Computed values

r2SCAN gives Ca2MgPt4Zn3 (space group P-4m2) a states at the Fermi level of 0.33 per eV per atom.
r2SCAN+rVV10 predicts that RbAgUSe3 (space group Cmcm) has a sizes of spin moments (with spin-orbit coupling, U) of 1.92 μB and a net spin moment (with spin-orbit coupling) of 1.89 μB per formula unit.
r2SCAN predicts that the 99Ru Mössbauer spectrum of CaFeRuSi2 (space group I-4m2) has an isomer shift against Ru metal (Ru) of -0.25 mm/s, a quadrupole coupling (Ru) of 0.04 mm/s, a field gradient Vzz (Ru) of 0.52 ×10²¹ V/m² and a field gradient's asymmetry (Ru) of 0.00.
HSE12 gives BaFePtP2 (space group F222) (ε_[110] = -4.5%, uniaxial) a density of states within about 0.4 eV of the Fermi level of 0.365 states/eV per atom and a largest spin moment on one atom of 3.161 μB.
r2SCAN predicts that K2HgAcF8 (space group P-1) has an energy above hull of 53 meV/atom, a cohesive energy of 4.00 eV/atom, a density of 5.25 g/cm³ and a formation energy with spin-orbit coupling of -2.943 eV/atom.
optB88-vdW predicts that V7Mo2 (space group C2/m) (pressurized to 6 GPa) has a volume of 14 Å³ per atom.
r2SCAN + SOC gives HfCoCuAl (space group F-43m) a magnetic anisotropy constant of -0.79 MJ/m³ and a magnetic anisotropy energy of -0.28 meV per magnetic atom.
DD-RSH-CAM predicts that an O vacancy (V_O) in KNaSmTaO5 (space group P4/nmm) (crystallographic position 8j, x/a = 0.02, y/b = 0.02, z/c = 0.67) (remark: further charges may be stable; 4f levels left out) has a transition level above valence band (+2/0) of 5.39 eV and a transition level below conduction band (+2/0) of 1.52 eV.
r2SCAN predicts that Ti2Mo6Al (space group C2/m) has an interband ε2 (3 eV) of 24 and an interband ε2 (5 eV) of 14.
r2SCAN+rVV10 gives Al2S3 (space group R-3c) a bulk modulus of 108 GPa.
r2SCAN+rVV10 gives C14H13N3OS (space group P-1) an electron effective mass of 3.30 electron masses.
SCAN predicts that MnAl2O4 spinel (space group Fd-3m) has an isotropic shear modulus of 83.4 GPa, an isotropic Young's modulus of 220 GPa, an isotropic Poisson's ratio of 0.319, an elastic constant C11 of 281 GPa, an elastic constant C12 of 163 GPa and an elastic constant C13 of 163 GPa. As measured, it has a shear modulus of 88.7 GPa (single crystal, Brillouin scattering), a C11 of 271.3 GPa (single crystal, Brillouin scattering) and a C12 of 164.8 GPa (single crystal, Brillouin scattering).
r2SCAN predicts that MgPd6Ag5 (space group Cmmm) has a unscreened plasma energy of free electrons of 6.06 eV, a least unscreened plasma energy over polarisations of 5.74 eV, a plasmonic quality −ε1/ε2 at 633 nm of 0.33, a sunlight absorbed by an opaque piece of 35 %, a daylight through a 10 nm film of 32 % and a width of hyperbolic range of 0.00 eV.
r2SCAN+rVV10 with HSE06 band edges gives a film of Cu(111) on SiO2(001) (α-cristobalite structure) an electron barrier of 3.47 eV. Measurements on Cu on SiO2 (amorphous) find a Schottky barrier for electrons of 3.8 eV (film, metal Fermi level to SiO2 conduction band edge, MOS structure).
r2SCAN with HSE06 band edges gives an O vacancy (V_O) in perovskite LaRhO3 (Wyckoff position 8d at (0.2, 0.55, 0.7), chemical potential limit that minimizes the defect formation energy) (remark: further charges may be stable) a formation energy with Fermi level in mid gap of 1.85 eV.
r2SCAN gives Sr3GaN3 (space group P63/m) a magnetic moment of 0.0 μB per atom.
r2SCAN with HSE06 band edges gives Cl on the S site (Cl_S) in RbPt2S3 (space group R-3m) (growth conditions giving the lowest defect formation energy) a formation energy with Fermi level in mid gap of 2.19 eV.
HSE06 predicts that HfZrMoTiO8 (space group P222) (+1.6% strain along [010], no Poisson relaxation) has a computed band gap of 2.0 eV.
vdW-DF3-opt2 predicts that Th7Rh3 (space group P63mc) has a formation energy of -0.6 eV per atom. In the lab, Th7Rh3 (P63mc) shows a formation enthalpy of -757.3 kJ/mol (hexagonal, 298 K).
the learned potential PET-MAD, at its own relaxed structure and not DFT's gives WGa5 (space group I4/mcm) a volume in a learned potential, at its own relaxed structure of 18.15 Å³ per atom, a formation energy in a learned potential, at its own relaxed structures of 0.156 eV per atom and an energy above rivals in a learned potential, at its own relaxed structures of 196 meV per atom.
SevenNet-l3i5+D3(BJ) (machine-learned potential) gives SrCd2F6 (space group C2/m) a formation energy of -2.8 eV per atom.
PBEsol gives Ba2MgIn3 (space group Cm) (-0.75% biaxial strain in the (001) plane) a density of states within about 0.2 eV of the Fermi level of 0.574 states/eV per atom, an energy relative to the unstrained cell of 0.733 meV/atom and a mean in-plane stress, positive in tension of -0.545 GPa.
r2SCAN predicts that TiTaNbPd (space group F-43m) has an electrons per atom (filled shells, Ti 3d) of 2.8, a band centre from the Fermi level (filled shells, Ti 3d) of -1.65 eV, an electrons per atom (filled shells, Ta 5d) of 3.9, a band centre from the Fermi level (filled shells, Ta 5d) of -2.22 eV, an electrons per atom (filled shells, Nb 4d) of 4.7 and a band centre from the Fermi level (filled shells, Nb 4d) of -1.59 eV.
r2SCAN+U predicts that CoMn2O5 (space group Imma) has a magnetic moment of 0.4 μB per atom.
r2SCAN+D4 predicts that beta-YF3 has a lattice constant a of 6.373 Å, a lattice constant b of 6.851 Å and a lattice constant c of 4.361 Å. In experiments on it, a = 6.367, b = 6.858, c = 4.393 Å (orthorhombic beta-YF3 type, 293 K, Pnma setting, X-ray diffraction, on the paper's own axes).
r2SCAN+rVV10 gives LiTl2AcCl6 (space group P21/c) an electrons per atom (filled shells, Tl 6s) of 1.9, a band centre from the valence band top (filled shells, Tl 6s) of -2.73 eV, an electrons per atom (filled shells, Tl 6p) of 0.7, an electrons per atom (filled shells, Ac 6d) of 1.6, an electrons per atom (filled shells, Ac 5f) of 0.5 and a band centre from the valence band top (filled shells, Ac 5f) of -1.55 eV.
r2SCAN+U gives YCr(BO3)2 (space group R-3) a vibrational free energy (50 K) of 100 meV/atom, a vibrational free energy (100 K) of 99 meV/atom, a vibrational free energy (200 K) of 94 meV/atom, a vibrational free energy (298 K) of 82 meV/atom, a vibrational free energy (600 K) of 17 meV/atom and a vibrational free energy (1000 K) of -120 meV/atom.
PBEsol gives a (11-20) film of ZrAuGa (about 9 Å thick) a lattice constant a of 6.675 Å, a lattice constant b of 7.500 Å, a mean distance to the nearest neighbour of 2.642 Å and a height between the outermost atoms of 6.842 Å.
r2SCAN+U gives MgZn2Mn3O8 (space group P1) an electron mass (at 18° from the normal to the ac plane) of 2.4 m_e, an electron mass (at 15° from [10−1]) of 3.5 m_e and an electron mass (at 14° from [101]) of 6.2 m_e.
r2SCAN+U predicts that NaFeO2 (space group P41212) (at 300 K) has a lattice thermal conductivity of 3.9 W/(m K), an isotopically pure lattice thermal conductivity of 3.9 W/(m K), a lattice thermal conductivity in 100 nm grains of 2.8 W/(m K), a lattice thermal diffusivity of 1.6 mm²/s, an isochoric heat capacity of 2.38 MJ/(m³ K) and a heat capacity weighted anharmonic linewidth percent of frequency of 3.5.
r2SCAN predicts that RbHg2O2 (space group C2/m) has a computed band gap of 1.3 eV.
r2SCAN+rVV10 with HSE06 band edges gives a W interstitial (W_i) in 3R-WSe2 (remark: further charges may be stable) an emission width at 300 K (hole capture at charge 0) of 0.20 eV.